Sn2WMo2S10 [Cm]; HSE06+D3; unit-cell edge length a 5.619 Å; b 17.20 Å; lattice parameter c 6.522 Å; theoretical density 5.164 g cm⁻³; average distance from each atom to its closest neighbor 2.419 Å; conventional unit cell angle β 107.7 °
orthorhombic Ru2Si3; BEEF-vdW; unit-cell edge length a 11.128 Å; b 9.011 Å; lattice parameter c 5.568 Å; vs measured: a = 10.991, b = 8.905, c = 5.495 Å (diffraction, on the paper's own axes)
C4H10Cl2N10Zn [C2/c], +3.6% biaxial strain parallel to (001); HSE06+D3; unit-cell edge length a 13.90 Å; b 10.08 Å; lattice parameter c 10.87 Å; theoretical density 1.774 g cm⁻³; average distance from each atom to its closest neighbor 1.248 Å; smallest first-neighbour distance of chlorine 2.276 Å; vs measured: C4H10Cl2N10Zn (C2/c): a = 13.358, b = 9.694, c = 10.999 Å (single crystal, 120 K, single-crystal X-ray diffraction, on the paper's own axes)
ScPtNiCu [Pmmm]; DFT (r2SCAN); unit-cell edge length a 3.684 Å; b 3.862 Å; lattice parameter c 3.921 Å; theoretical density 10.78 g cm⁻³; average distance from each atom to its closest neighbor 2.669 Å
ZrMnIr [C2/m], rhenium-on-manganese substitution, 1 out of 12; DFT-PBEsol; unit-cell edge length a 8.679 Å; b 5.305 Å; lattice parameter c 4.880 Å; ⟨dNN⟩ (dopant site, 6-fold coordination) 2.559 Å; relative variation of the volume per atom 0.738 %
Ba6Bi3N2 [I4/mmm], -2% [110] uniaxial strain; DFT (r2SCAN); unit-cell edge length a 5.330 Å; lattice parameter c 28.95 Å; theoretical density 5.974 g cm⁻³; average distance from each atom to its closest neighbor 2.914 Å; smallest first-neighbour distance of bismuth 3.644 Å; d_max from Bi to its first coordination shell 4.288 Å
GaAl5 [P-6m2]; DFT (r2SCAN); unit-cell edge length a 2.841 Å; lattice parameter c 13.94 Å; theoretical density 3.489 g cm⁻³; average distance from each atom to its closest neighbor 2.836 Å
NiCu4 [P42/m], at 4 gigapascals; DFT (r2SCAN); unit-cell edge length a 5.617 Å; lattice parameter c 6.957 Å; theoretical density 9.467 g cm⁻³; average distance from each atom to its closest neighbor 2.476 Å; smallest first-neighbour distance of nickel 2.474 Å; d_max from Ni to its first coordination shell 2.512 Å
Ca4Ni4Si3Ge [R3], +4.5% biaxial strain parallel to (0001); DFT (r2SCAN); unit-cell edge length a 9.060 Å; lattice parameter c 10.19 Å; theoretical density 3.797 g cm⁻³; average distance from each atom to its closest neighbor 2.468 Å; smallest first-neighbour distance of calcium 2.829 Å; d_max from Ca to its first coordination shell 3.898 Å
B2 PdAl [Pm-3m]; revPBE; unit-cell edge length a 3.092 Å; vs measured: a = 3.03 Å (B2, phase stable above 700 C)
Si4GeSn3 [R3m], -2% biaxial strain in the (0001) plane; DFT (r2SCAN); unit-cell edge length a 4.061 Å; lattice parameter c 41.69 Å; theoretical density 4.527 g cm⁻³; average distance from each atom to its closest neighbor 2.479 Å; smallest first-neighbour distance of tin 2.535 Å; d_max from Sn to its first coordination shell 2.701 Å
TaTe4 [C2/c], erbium-on-tantalum substitution, 1 out of 6; DFT-PBEsol; unit-cell edge length a 9.210 Å; b 9.227 Å; lattice parameter c 6.885 Å; ⟨dNN⟩ (dopant site, 8-fold coordination) 3.014 Å; relative variation of the volume per atom 1.734 %
BaAg2O2 [I41/amd]; hybrid DFT (HSE06); unit-cell edge length a 5.930 Å; lattice parameter c 10.72 Å; theoretical density 6.786 g cm⁻³; average distance from each atom to its closest neighbor 2.173 Å
C4S6 [P21/c], at 3 GPa; r²SCAN+D3(BJ); unit-cell edge length a 6.988 Å; b 10.21 Å; lattice parameter c 9.463 Å; theoretical density 2.465 g cm⁻³; average distance from each atom to its closest neighbor 1.599 Å; smallest first-neighbour distance of carbon 1.374 Å
B-Ta2O5, gallium-on-tantalum substitution, 12.5% Ga substitution; hybrid DFT (HSE06); unit-cell edge length a 12.76 Å; b 4.894 Å; lattice parameter c 5.543 Å; ⟨dNN⟩ (dopant site, 6-fold coordination) 1.980 Å; relative variation of the volume per atom 0.262 %
SrMg2Pt [R3m]; DFT (r2SCAN); unit-cell edge length a 4.635 Å; lattice parameter c 16.99 Å